DFT results

Formula	Space group	Case	Method	Remark	Result	experiment
rock-salt lead polonide	-	-	DFT-r2SCAN	-	bulk modulus 39 GPa	-
tetragonal SrLaAlTiO₆	P4mm	-	DFT-HSE06	-	calculated band gap 3.24 eV	-
monoclinic Al₇P₆Sb	Cm	-	DFT-r2SCAN	-	hole mass (harmonic mean over directions) 0.359 m_e	-
V4AuGaC2	P-6m2	-	DFT-r2SCAN	-	formation energy -0.52 eV/atom	-
trigonal Cs₃Eu₂F₉	P3̄m1	-	r2SCAN+rVV10	the magnetic order is undecided	largest atomic moment 5.85 μB; magnetisation 0.46 T	-
hexagonal yttrium indate	P6₃cm	Mn_In defect	r2SCAN with HSE06 band edges	further charges may be stable	transition level above valence band (0/-1) 3.35 eV	-
InAl2PAs2	Immm	-	DFT-HSE06	-	elastic Debye temperature 374.6 K	-
Ba2BiBr	R-3m	-	r2SCAN+rVV10	-	quadrupole coupling size (Bi) 145 MHz; highest NQR line (Bi) 24.2 MHz; field gradient Vzz (Br) -5.53 ×10²¹ V/m²; field gradient's asymmetry (Br) 0.00; quadrupole coupling size (Br) 41.2 MHz; highest NQR line (Br) 20.6 MHz	-
orthorhombic barium zinc oxide	Cmcm	(010) in-plane biaxial strain of +1%	DFT-r2SCAN	-	calculated smallest direct gap 2.781 eV	-
triclinic Ga₂CrS₄	P1̄	temp. 600 K	r2SCAN+rVV10	-	lattice thermal conductivity (a) 6.6 W/(m K); lattice thermal conductivity (b) 5.3 W/(m K); lattice thermal conductivity (c) 1.0 W/(m K)	-
orthorhombic dysprosium sesquisulfide	Pnma	-	BLYP	-	lattice constant a 7.679 Å; lattice constant b 3.920 Å; lattice constant c 15.316 Å	a = 7.284, b = 3.881, c = 15.143 Å (diffraction, on the paper's own axes)
monoclinic AgMnCl₅	Cc	-	r2SCAN+U+rVV10	-	formation energy -0.89 eV/atom	-